First-principles data

ScOCl (Pmmn) | r2SCAN+rVV10 | vibrational free energy (50 K): 56 meV/atom | vibrational free energy (100 K): 54 meV/atom | vibrational free energy (200 K): 42 meV/atom | vibrational free energy (298 K): 23 meV/atom | vibrational free energy (600 K): -75 meV/atom | vibrational free energy (1000 K): -262 meV/atom
HfZr2MoN4 (C2) | HSE06 (remark: doubtful: it includes the strain energy of another functional's geometry) | energy of formation: -1.41 eV/atom
MoNb4Ta2C7 (R-3m), Sn_Ta defect, doped with 16.7% tin | r2SCAN | lattice constant a: 3.167 Å | lattice constant c: 54.10 Å | mean distance from the doped site to its 6 nearest neighbours: 2.267 Å | change in volume per atom: 0.983 %
RuNbSi (Pnma) | r2SCAN | electrons per atom (filled shells, Nb 4d): 4.2 | band centre from the Fermi level (filled shells, Nb 4d): -2.59 eV | electrons per atom (filled shells, Ru 4d): 7.4 | band centre from the Fermi level (filled shells, Ru 4d): -2.87 eV | electrons per atom (filled shells, Si 3p): 2.8 | band centre from the Fermi level (filled shells, Si 3p): -3.90 eV
Cu2PtSn (Pmmn) | r2SCAN | mean Bader charge (Cu): 0.13 e | mean Bader charge (Pt): -0.97 e | mean Bader charge (Sn): 0.70 e
La2FeO5 (Pnma) | r2SCAN+U | magnetisation: 0.38 T | spin polarisation at Fermi level: 100 %
Pd2SrGeSi (P4/nmm) | r2SCAN | shear modulus: 36.1 GPa | Young's modulus: 96.8 GPa | Poisson ratio: 0.34 | density: 6.97 g/cm³ | hydrostatic bulk modulus: 100 GPa | universal anisotropy index: 0.64
Al3Ca3N5 (P-1) | HSE06 | electronic permittivity: 4.57 | refractive index: 2.14 | birefringence: 0.032 | reflectance below the gap: 0.131 | electronic polarisability: 18.8 Å³ per formula unit
ZnSe2O5 (Pbcn), at 600 K | r2SCAN | cubic forces at classical thermal displacements percent of harmonic: 22 | four phonon percent of heat carrying phonons scattering: 19 | tunnelling percent of conductivity: 45
CoAg2CaF6 (P21/c) | r2SCAN+U | energy above hull: 36 meV/atom | density: 5.17 g/cm³
Mo5Li4O17 (P-1) | r2SCAN | r2SCAN gap without the coupling: 3.47 eV
NiZnO2 (R-3m) | r2SCAN+U | field gradient Vzz (Zn): -0.111 ×10²¹ V/m² | field gradient's asymmetry (Zn): 0.00 | quadrupole coupling size (Zn): 0.326 MHz | highest NQR line (Zn): 0.098 MHz | field gradient Vzz (Ni): 0.072 ×10²¹ V/m² | field gradient's asymmetry (Ni): 0.00
PtNb4Ta5 (110) surface (P4/mmm), film 9.3 angstroms in thickness | HSE06 (remark: doubtful: it includes the strain energy of another functional's geometry) | surface energy: 2.42 J/m2
BiSrCs (100) surface (P4/nmm), film 11.4 angstroms in thickness | r2SCAN | surface ionization energy: 2.88 eV
Mg5Se3S2 (C2/m) | r2SCAN+rVV10 | calculated band gap: 2.81 eV
LiSrAlN2 (P21/c) | an estimate of Ce³⁺'s light (PBEsol ΔSCF and a learned potential's force constants) | estimated Stokes shift of Ce³⁺: 0.22 eV | estimated width of each of Ce³⁺'s two emission bands at 300 K: 200 meV